{"compound": "Pb4CdS4Se", "space_group": "R3m", "method": "SevenNet-l3i5 (machine-learned potential)", "atomic volume [Å3/atom]": 26.4}
{"compound": "SrNiAuZn2", "space_group": "Cmcm", "method": "AM05", "atomic volume [Å3/atom]": 19.0}
{"compound": "Ni3Cu2Ga", "space_group": "Cmmm", "method": "PET-OMat-S (machine-learned potential)", "atomic volume [Å3/atom]": 11.5}
{"compound": "Y2CoPtSi4", "space_group": "Amm2", "method": "r2SCAN", "atomic volume [Å3/atom]": 17.0}
{"compound": "A15 Cr3Ga", "method": "PBE+D3", "atomic volume [Å3/atom]": 11.8, "observed": "volume = 12.58 Å³/atom (diffraction)"}
{"compound": "Li16Ta2ON8", "space_group": "R-3", "method": "r2SCAN", "atomic volume [Å3/atom]": 9.5}
{"compound": "Mn3Au11", "space_group": "C2/m", "method": "r2SCAN", "atomic volume [Å3/atom]": 17.0}
{"compound": "Ta6Mo", "space_group": "I4/mmm", "system": "pressure: 1.5 GPa", "method": "PET-OMAD-S (machine-learned potential)", "atomic volume [Å3/atom]": 17.1}
{"compound": "In2Ga5N7", "space_group": "R3m", "method": "MACE-MPA-0 (machine-learned potential)", "atomic volume [Å3/atom]": 12.9}
{"compound": "Zn2Al3MnS8", "space_group": "R-3m", "method": "r2SCAN", "atomic volume [Å3/atom]": 18.0}
{"compound": "SrGaSbO", "space_group": "P63mc", "method": "r2SCAN+rVV10", "atomic volume [Å3/atom]": 23.4}
{"compound": "Ba2MgSeO6", "space_group": "Fm-3m", "method": "r2SCAN", "atomic volume [Å3/atom]": 12.6}
{"compound": "OsGe", "space_group": "P213", "method": "HSE06", "atomic volume [Å3/atom]": 14.5}
{"compound": "YCr2AlO6", "space_group": "R3", "system": "ordered R3 structure with 100% unlike-atom pairs", "method": "r2SCAN", "atomic volume [Å3/atom]": 10.4}
{"compound": "Ni3Ru2Ir4", "space_group": "C2/m", "method": "r2SCAN", "atomic volume [Å3/atom]": 12.9}
{"compound": "C13H10N4S5", "space_group": "C2", "method": "rVV10", "atomic volume [Å3/atom]": 12.3}
{"compound": "Zr8CrCo15", "space_group": "R-3m", "method": "r2SCAN", "atomic volume [Å3/atom]": 14.1}
{"compound": "AlBN2", "space_group": "P-4m2", "method": "r2SCAN", "atomic volume [Å3/atom]": 8.1}
{"compound": "TaWSi2As2", "space_group": "P4mm", "method": "WC", "atomic volume [Å3/atom]": 15.6}
{"compound": "MgS", "space_group": "P42/mnm", "method": "PBEsol", "atomic volume [Å3/atom]": 23.5, "observed": "MgS (Fm-3m): volume = 17.61 Å³/atom (diffraction)"}
{"compound": "Mn2FeCoC4", "space_group": "I-4", "system": "[001] axis strained uniaxially by -1.2%", "method": "PBEsol", "atomic volume [Å3/atom]": 9.4}
{"compound": "Ti2Mn2CoRhSi2", "space_group": "P-4m2", "method": "r2SCAN", "atomic volume [Å3/atom]": 12.0}
{"compound": "potassium dioxide", "space_group": "C2/c", "method": "r2SCAN", "atomic volume [Å3/atom]": 19.2, "observed": "KO2 (I4/mmm): volume = 18.16 Å³/atom (diffraction)"}
{"compound": "TiVRh", "space_group": "Cmmm", "method": "r2SCAN", "atomic volume [Å3/atom]": 14.4}